{"formula": "Ca8Mg", "sg": "I4/mmm", "xc": "r2SCAN", "energy above hull (E_hull) [meV atom⁻¹]": 26, "cohesion energy [eV atom⁻¹]": 2.04, "density of states at the Fermi level [per eV per atom]": 1.05, "bare Sommerfeld coefficient [mJ/(mol K²)]": 22.23, "crystallographic density D_x [g cm⁻³]": 1.58}
{"formula": "Ca3Ge2Si2", "sg": "Immm", "xc": "r2SCAN", "energy above hull (E_hull) [meV atom⁻¹]": 46, "cohesion energy [eV atom⁻¹]": 3.91, "density of states at the Fermi level [per eV per atom]": 0.47, "bare Sommerfeld coefficient [mJ/(mol K²)]": 7.70, "crystallographic density D_x [g cm⁻³]": 3.34}
{"formula": "LaMgRhSn2", "sg": "P4/nmm", "xc": "r2SCAN", "energy above hull (E_hull) [meV atom⁻¹]": 0.0, "cohesion energy [eV atom⁻¹]": 4.27, "density of states at the Fermi level [per eV per atom]": 0.42, "bare Sommerfeld coefficient [mJ/(mol K²)]": 4.90, "crystallographic density D_x [g cm⁻³]": 6.90, "formation energy per atom including spin-orbit coupling [eV atom⁻¹]": -0.746}
{"formula": "Sc2Rh5Si", "sg": "Pbam", "xc": "r2SCAN", "energy above hull (E_hull) [meV atom⁻¹]": 0.0, "cohesion energy [eV atom⁻¹]": 5.92, "density of states at the Fermi level [per eV per atom]": 0.51, "bare Sommerfeld coefficient [mJ/(mol K²)]": 9.60, "crystallographic density D_x [g cm⁻³]": 9.06}
{"formula": "Ga5Al", "sg": "P21/m", "xc": "r2SCAN", "energy above hull (E_hull) [meV atom⁻¹]": 89, "cohesion energy [eV atom⁻¹]": 2.88, "density of states at the Fermi level [per eV per atom]": 0.32, "bare Sommerfeld coefficient [mJ/(mol K²)]": 4.50, "crystallographic density D_x [g cm⁻³]": 5.79}
{"formula": "BaIn2Sn", "sg": "P21/m", "xc": "r2SCAN", "energy above hull (E_hull) [meV atom⁻¹]": 55, "cohesion energy [eV atom⁻¹]": 3.05, "density of states at the Fermi level [per eV per atom]": 0.36, "bare Sommerfeld coefficient [mJ/(mol K²)]": 3.44, "crystallographic density D_x [g cm⁻³]": 6.09, "formation energy per atom including spin-orbit coupling [eV atom⁻¹]": -0.530}
{"formula": "Ti3Nb4V2", "sg": "P-1", "xc": "r2SCAN", "energy above hull (E_hull) [meV atom⁻¹]": 68, "cohesion energy [eV atom⁻¹]": 5.41, "density of states at the Fermi level [per eV per atom]": 1.31, "bare Sommerfeld coefficient [mJ/(mol K²)]": 27.81, "crystallographic density D_x [g cm⁻³]": 6.71}
{"formula": "Ba12Sr6Mg", "sg": "R-3", "xc": "r2SCAN", "energy above hull (E_hull) [meV atom⁻¹]": 51, "cohesion energy [eV atom⁻¹]": 1.92, "density of states at the Fermi level [per eV per atom]": 1.06, "bare Sommerfeld coefficient [mJ/(mol K²)]": 47.5, "crystallographic density D_x [g cm⁻³]": 3.07}
{"formula": "SrIrO3", "sg": "R-3c", "xc": "r2SCAN", "energy above hull (E_hull) [meV atom⁻¹]": 57, "cohesion energy [eV atom⁻¹]": 5.28, "density of states at the Fermi level [per eV per atom]": 0.37, "bare Sommerfeld coefficient [mJ/(mol K²)]": 4.35, "crystallographic density D_x [g cm⁻³]": 8.87, "formation energy per atom including spin-orbit coupling [eV atom⁻¹]": -1.822, "observed": "SrIrO3 (C2/c): Sommerfeld coefficient = 7 mJ/(mol K²) (roughly, from the heat capacity, on a polycrystal)"}
{"formula": "Ag3Bi2SnSe6", "sg": "C2/m", "xc": "r2SCAN", "energy above hull (E_hull) [meV atom⁻¹]": 14, "cohesion energy [eV atom⁻¹]": 2.95, "density of states at the Fermi level [per eV per atom]": 0.19, "bare Sommerfeld coefficient [mJ/(mol K²)]": 5.5, "crystallographic density D_x [g cm⁻³]": 7.61, "formation energy per atom including spin-orbit coupling [eV atom⁻¹]": -0.273}
{"formula": "L1₂-ordered Pt3Ag", "xc": "r2SCAN", "energy above hull (E_hull) [meV atom⁻¹]": 44, "cohesion energy [eV atom⁻¹]": 4.97, "density of states at the Fermi level [per eV per atom]": 0.81, "bare Sommerfeld coefficient [mJ/(mol K²)]": 7.60, "crystallographic density D_x [g cm⁻³]": 18.42, "formation energy per atom including spin-orbit coupling [eV atom⁻¹]": 0.022}
{"formula": "La6Rh2PtN", "sg": "R3", "xc": "r2SCAN", "energy above hull (E_hull) [meV atom⁻¹]": 96, "cohesion energy [eV atom⁻¹]": 5.34, "density of states at the Fermi level [per eV per atom]": 0.80, "bare Sommerfeld coefficient [mJ/(mol K²)]": 18.8, "crystallographic density D_x [g cm⁻³]": 7.36, "formation energy per atom including spin-orbit coupling [eV atom⁻¹]": -0.833}